r2SCAN with HSE06 band edges run on B5Lu3O12 in Pmna, no. 53, lutetium-site magnesium, 8i position, fractional coordinates 0.14, 0.0, 0.31 (remark: further charges may be stable) finished: zero-phonon line for electron capture in charge state 0 = 5.79 eV, dFC (electron capture, initial charge state 0) = 1.34 eV, ⟨ħω⟩ (e⁻ capture, initial q = 0) = 92 meV, lower bound on the HR factor for electron capture at charge 0 = 14.6, classical barrier for electron capture by multiphonon emission at a center of charge 0 = 3.68 eV, Eem (radiative e⁻ capture, initial charge 0) = 4.45 eV
HSE06 hybrid DFT run on Ba2Mn2OSb2 in P6_3/mmc, no. 194 finished: calculated bandgap = 1.3 eV; vs experimental value: band gap = 0.59 eV (single crystal, transport gap)